Calculated properties

Crystal & Space group & Case & Functional & Remark & Result & measured \\
\hline
Ca1 O4 Sc2 & Cmcm, #63 & at a temperature of 600 K & r²SCAN & - & phononic part of the thermal conductivity for heat flow along the crystallographic a axis 6.3 W/mK; κ_lat (b axis) 5.1 W/mK; κL along c 4.3 W/mK & - \\
FeB-type MnB & - & at a temperature of 600 K & r²SCAN & metallic, and in good metals electrons carry most of the heat; by PBEsol, their part is 29 W/(m K) at 300 K; the lattice part leaves out scattering by electrons, so may be too high & κ_lat 30 W/mK; isotope-pure lattice thermal conductivity (LTC) 31 W/mK; lattice thermal conductivity κL for 100 nm grains 19 W/mK; lattice thermal diffusivity 6.8 mm²/s; constant-volume volumetric heat capacity ρc_v 4.49 MJ/(m³ K); heat-capacity-weighted anharmonic phonon linewidth as a percentage of frequency 1.2 & - \\
Ca1 Cu1 O2 & Cmmm, #65 & at a temperature of 300 K & r²SCAN & - & phononic part of the thermal conductivity for heat flow along the crystallographic a axis 6.1 W/mK; κ_lat (b axis) 7.1 W/mK; κL along c 6.7 W/mK & - \\
B4 O8 Th1 & C2/c, #15 & at a temperature of 300 K & r²SCAN & - & κ_lat 11 W/mK; isotope-pure lattice thermal conductivity (LTC) 11 W/mK; lattice thermal conductivity κL for 100 nm grains 7.0 W/mK; lattice thermal diffusivity 4.3 mm²/s; constant-volume volumetric heat capacity ρc_v 2.50 MJ/(m³ K); heat-capacity-weighted anharmonic phonon linewidth as a percentage of frequency 0.80 & - \\
O20 Sn9 Ti1 & C2/m, #12 & at a temperature of 300 K & r²SCAN & - & phononic part of the thermal conductivity for heat flow along the crystallographic a axis 26 W/mK; κ_lat (b axis) 23 W/mK; κL along c 22 W/mK & - \\
Ca5 N2 Se2 & C2/m, #12 & at a temperature of 300 K & r²SCAN & - & phononic part of the thermal conductivity for heat flow along the crystallographic a axis 2.1 W/mK; κ_lat (b axis) 2.2 W/mK; κL along c 2.0 W/mK & - \\
orthorhombic LaRhO₃ & - & at a temperature of 600 K & r²SCAN & - & κ_lat 3.1 W/mK; isotope-pure lattice thermal conductivity (LTC) 3.1 W/mK; lattice thermal conductivity κL for 100 nm grains 2.6 W/mK; lattice thermal diffusivity 0.98 mm²/s; constant-volume volumetric heat capacity ρc_v 3.11 MJ/(m³ K); heat-capacity-weighted anharmonic phonon linewidth as a percentage of frequency 4.9 & - \\
PbVO3 & P4mm & at 600 K & r2SCAN+U & - & κ_lat 5.2 W/mK; isotope-pure lattice thermal conductivity (LTC) 5.2 W/mK; lattice thermal conductivity κL for 100 nm grains 3.7 W/mK; lattice thermal diffusivity 1.8 mm²/s; constant-volume volumetric heat capacity ρc_v 2.83 MJ/(m³ K); heat-capacity-weighted anharmonic phonon linewidth as a percentage of frequency 4.0 & - \\
Mn2 O8 Sn1 Sr2 & C2/m, #12 & at a temperature of 300 K & r2SCAN+U & - & phononic part of the thermal conductivity for heat flow along the crystallographic a axis 9.4 W/mK; κ_lat (b axis) 9.7 W/mK; κL along c 14 W/mK & - \\
F2 Mg1 Mn1 O8 P2 V1 & P-1, #2 & at a temperature of 300 K & r2SCAN+U & - & phononic part of the thermal conductivity for heat flow along the crystallographic a axis 4.8 W/mK; κ_lat (b axis) 7.5 W/mK; κL along c 5.6 W/mK & - \\
Cu3MnSe2S2 & Cmm2 & at 300 K & r²SCAN & - & phononic part of the thermal conductivity for heat flow along the crystallographic a axis 4.8 W/mK; κ_lat (b axis) 5.3 W/mK; κL along c 5.0 W/mK & - \\
C1 O3 Zn1 & Pnma, #62 & at a temperature of 300 K & r²SCAN & - & κ_lat 3.2 W/mK; isotope-pure lattice thermal conductivity (LTC) 3.2 W/mK; lattice thermal conductivity κL for 100 nm grains 2.6 W/mK; lattice thermal diffusivity 1.2 mm²/s; constant-volume volumetric heat capacity ρc_v 2.71 MJ/(m³ K); heat-capacity-weighted anharmonic phonon linewidth as a percentage of frequency 3.6 & C1 O3 Zn1 (R-3c): thermal conductivity = 3.43 W/(m K) (polycrystal, 97% dense, 308 K, steady state) \\
Fe3 O3 Se2 Sr2 & Pbam, #55 & at a temperature of 300 K & r²SCAN & - & κ_lat 2.3 W/mK; isotope-pure lattice thermal conductivity (LTC) 2.4 W/mK; lattice thermal conductivity κL for 100 nm grains 2.0 W/mK; lattice thermal diffusivity 0.99 mm²/s; constant-volume volumetric heat capacity ρc_v 2.36 MJ/(m³ K); heat-capacity-weighted anharmonic phonon linewidth as a percentage of frequency 3.0 & - \\
Ba1 Ca2 O1 Sb2 Sr1 & I4mm, #107 & at a temperature of 600 K & r2SCAN+rVV10 & - & phononic part of the thermal conductivity for heat flow along the crystallographic a axis 2.4 W/mK; κ_lat (b axis) 2.4 W/mK; κL along c 0.90 W/mK & - \\
Hf3 O8 Sn1 & P2, #3 & at a temperature of 300 K & r²SCAN & - & κ_lat 11 W/mK; isotope-pure lattice thermal conductivity (LTC) 11 W/mK; lattice thermal conductivity κL for 100 nm grains 6.8 W/mK; lattice thermal diffusivity 4.4 mm²/s; constant-volume volumetric heat capacity ρc_v 2.60 MJ/(m³ K); heat-capacity-weighted anharmonic phonon linewidth as a percentage of frequency 1.3 & - \\
ZnPSeS2 & C2/m & at 300 K & r2SCAN+rVV10 & - & κ_lat 1.2 W/mK; isotope-pure lattice thermal conductivity (LTC) 1.2 W/mK; lattice thermal conductivity κL for 100 nm grains 0.91 W/mK; lattice thermal diffusivity 0.70 mm²/s; constant-volume volumetric heat capacity ρc_v 1.73 MJ/(m³ K); heat-capacity-weighted anharmonic phonon linewidth as a percentage of frequency 6.6 & - \\
Ba1 Dy2 O5 Pd1 & P4/mbm, #127 & at a temperature of 600 K & r²SCAN & - & κ_lat 1.9 W/mK; isotope-pure lattice thermal conductivity (LTC) 1.9 W/mK; lattice thermal conductivity κL for 100 nm grains 1.7 W/mK; lattice thermal diffusivity 0.66 mm²/s; constant-volume volumetric heat capacity ρc_v 2.85 MJ/(m³ K); heat-capacity-weighted anharmonic phonon linewidth as a percentage of frequency 7.0 & - \\
Ga2 Mn1 O4 & I-4, #82 & at a temperature of 300 K & r2SCAN+U & - & phononic part of the thermal conductivity for heat flow along the crystallographic a axis 14 W/mK; κ_lat (b axis) 14 W/mK; κL along c 18 W/mK & - \\
Ge1 O5 Y2 & P2₁/c, #14 & at a temperature of 600 K & r²SCAN & - & κ_lat 2.5 W/mK; isotope-pure lattice thermal conductivity (LTC) 2.5 W/mK; lattice thermal conductivity κL for 100 nm grains 2.1 W/mK; lattice thermal diffusivity 0.87 mm²/s; constant-volume volumetric heat capacity ρc_v 2.85 MJ/(m³ K); heat-capacity-weighted anharmonic phonon linewidth as a percentage of frequency 4.3 & - \\
B1 N1 & F-43m, #216 & at a temperature of 300 K & r²SCAN & - & κ_lat 850 W/mK; isotope-pure lattice thermal conductivity (LTC) 1900 W/mK; lattice thermal conductivity κL for 100 nm grains 220 W/mK; lattice thermal diffusivity 380 mm²/s; constant-volume volumetric heat capacity ρc_v 2.25 MJ/(m³ K); heat-capacity-weighted anharmonic phonon linewidth as a percentage of frequency 0.042 & thermal conductivity = 6 W/(cm K) (cubic, 300 K) \\
triclinic La₂W₂O₉ & - & at a temperature of 600 K & r²SCAN & - & phononic part of the thermal conductivity for heat flow along the crystallographic a axis 1.3 W/mK; κ_lat (b axis) 1.1 W/mK; κL along c 1.3 W/mK & - \\
Mg1 O6 Pd1 Pt2 & Cmmm, #65 & at a temperature of 300 K & r²SCAN & - & phononic part of the thermal conductivity for heat flow along the crystallographic a axis 29 W/mK; κ_lat (b axis) 20 W/mK; κL along c 40 W/mK & - \\
B13 C2 Li1 & Imma, #74 & at a temperature of 600 K & r²SCAN & - & κ_lat 10 W/mK; isotope-pure lattice thermal conductivity (LTC) 11 W/mK; lattice thermal conductivity κL for 100 nm grains 8.3 W/mK; lattice thermal diffusivity 2.4 mm²/s; constant-volume volumetric heat capacity ρc_v 4.21 MJ/(m³ K); heat-capacity-weighted anharmonic phonon linewidth as a percentage of frequency 2.0 & - \\
Ni1 O3 Se1 & Pnma, #62 & at a temperature of 300 K & r2SCAN+U & - & phononic part of the thermal conductivity for heat flow along the crystallographic a axis 6.7 W/mK; κ_lat (b axis) 7.1 W/mK; κL along c 7.0 W/mK & - \\